Calculated properties

crystal & space group & functional & result & lab value \\
\hline
orthorhombic Sr3Cu2In9 & Immm & r2SCAN meta-GGA & energy above the hull (EAH) 59 meV/atom; crystal binding energy relative to isolated atoms 2.85 eV per atom; electronic DOS g(E_F) 0.34 per eV per atom; unrenormalized Sommerfeld coefficient γ_0 11.2 mJ/(mol K²); crystallographic density D_x 6.58 g/cm3 & - \\
Fe4Ni5Rh2 & P-1 & r2SCAN meta-GGA & energy above the hull (EAH) 94 meV/atom; crystal binding energy relative to isolated atoms 4.88 eV per atom; electronic DOS g(E_F) 0.71 per eV per atom; unrenormalized Sommerfeld coefficient γ_0 18.4 mJ/(mol K²); crystallographic density D_x 9.24 g/cm3 & - \\
orthorhombic SrAgGa4 & Cmcm & r2SCAN meta-GGA & energy above the hull (EAH) 147 meV/atom; crystal binding energy relative to isolated atoms 2.92 eV per atom; electronic DOS g(E_F) 0.25 per eV per atom; unrenormalized Sommerfeld coefficient γ_0 3.54 mJ/(mol K²); crystallographic density D_x 6.38 g/cm3 & - \\
tetragonal CeCo9Si4 & I4/mcm & r2SCAN meta-GGA & energy above the hull (EAH) 0.0 meV/atom; crystal binding energy relative to isolated atoms 5.05 eV per atom; electronic DOS g(E_F) 0.42 per eV per atom; unrenormalized Sommerfeld coefficient γ_0 13.7 mJ/(mol K²); crystallographic density D_x 7.60 g/cm3 & Sommerfeld coefficient 190 mJ/(mol K²) (roughly, from the heat capacity) \\
rhombohedral Mg4PdZn2 & R-3m & r2SCAN meta-GGA & energy above the hull (EAH) 72 meV/atom; crystal binding energy relative to isolated atoms 2.23 eV per atom; electronic DOS g(E_F) 0.31 per eV per atom; unrenormalized Sommerfeld coefficient γ_0 5.04 mJ/(mol K²); crystallographic density D_x 4.30 g/cm3 & - \\
tetragonal SrRhAl4Si2 & P4/mmm & r2SCAN meta-GGA & energy above the hull (EAH) 0.0 meV/atom; crystal binding energy relative to isolated atoms 4.45 eV per atom; electronic DOS g(E_F) 0.20 per eV per atom; unrenormalized Sommerfeld coefficient γ_0 3.68 mJ/(mol K²); crystallographic density D_x 4.01 g/cm3 & - \\
tetragonal WCrPt14 & P4/mmm & r2SCAN meta-GGA & energy above the hull (EAH) 18 meV/atom; crystal binding energy relative to isolated atoms 5.88 eV per atom; electronic DOS g(E_F) 0.95 per eV per atom; unrenormalized Sommerfeld coefficient γ_0 35.7 mJ/(mol K²); crystallographic density D_x 20.31 g/cm3; ΔH_f (incl. SOC) -0.175 eV per atom & - \\
Y2ScP3 & P-3m1 & r2SCAN meta-GGA & energy above the hull (EAH) 19 meV/atom; crystal binding energy relative to isolated atoms 5.53 eV per atom; electronic DOS g(E_F) 0.09 per eV per atom; unrenormalized Sommerfeld coefficient γ_0 1.20 mJ/(mol K²); crystallographic density D_x 4.06 g/cm3 & - \\
GaHfSe & P4/nmm & r2SCAN meta-GGA & energy above the hull (EAH) 66 meV/atom; crystal binding energy relative to isolated atoms 4.87 eV per atom; electronic DOS g(E_F) 0.41 per eV per atom; unrenormalized Sommerfeld coefficient γ_0 2.94 mJ/(mol K²); crystallographic density D_x 9.60 g/cm3; ΔH_f (incl. SOC) -0.959 eV per atom & - \\
Ru2HfGe & Fm-3m & r2SCAN meta-GGA & energy above the hull (EAH) 0.0 meV/atom; crystal binding energy relative to isolated atoms 6.40 eV per atom; electronic DOS g(E_F) 0.013 per eV per atom; unrenormalized Sommerfeld coefficient γ_0 0.12 mJ/(mol K²); crystallographic density D_x 12.54 g/cm3; ΔH_f (incl. SOC) -0.697 eV per atom & - \\
rhombohedral Nb2Zn3Al & R-3m & r2SCAN meta-GGA & energy above the hull (EAH) 0.0 meV/atom; crystal binding energy relative to isolated atoms 3.80 eV per atom; electronic DOS g(E_F) 0.50 per eV per atom; unrenormalized Sommerfeld coefficient γ_0 7.14 mJ/(mol K²); crystallographic density D_x 7.57 g/cm3 & - \\
monoclinic Na2ScZrS4 & P2/m & r2SCAN meta-GGA & energy above the hull (EAH) 14 meV/atom; crystal binding energy relative to isolated atoms 4.83 eV per atom; electronic DOS g(E_F) 0.33 per eV per atom; unrenormalized Sommerfeld coefficient γ_0 6.16 mJ/(mol K²); crystallographic density D_x 3.23 g/cm3 & - \\
monoclinic Y4CO & P2/m & r2SCAN+rVV10 & energy above the hull (EAH) 70 meV/atom; crystal binding energy relative to isolated atoms 5.92 eV per atom; electronic DOS g(E_F) 0.66 per eV per atom; unrenormalized Sommerfeld coefficient γ_0 9.30 mJ/(mol K²); crystallographic density D_x 4.96 g/cm3 & - \\
orthorhombic Pt3Zn2Ga & Cmmm & r2SCAN meta-GGA & energy above the hull (EAH) 30 meV/atom; crystal binding energy relative to isolated atoms 4.43 eV per atom; electronic DOS g(E_F) 0.20 per eV per atom; unrenormalized Sommerfeld coefficient γ_0 2.82 mJ/(mol K²); crystallographic density D_x 15.17 g/cm3; ΔH_f (incl. SOC) -0.594 eV per atom & - \\
hexagonal Zr3Fe2Zn3 & P-62m & r2SCAN meta-GGA & energy above the hull (EAH) 157 meV/atom; crystal binding energy relative to isolated atoms 3.99 eV per atom; electronic DOS g(E_F) 0.68 per eV per atom; unrenormalized Sommerfeld coefficient γ_0 12.72 mJ/(mol K²); crystallographic density D_x 7.06 g/cm3 & - \\
Pd3Ag2Al & Cmmm & r2SCAN meta-GGA & energy above the hull (EAH) 23 meV/atom; crystal binding energy relative to isolated atoms 4.04 eV per atom; electronic DOS g(E_F) 0.23 per eV per atom; unrenormalized Sommerfeld coefficient γ_0 3.24 mJ/(mol K²); crystallographic density D_x 10.1 g/cm3 & - \\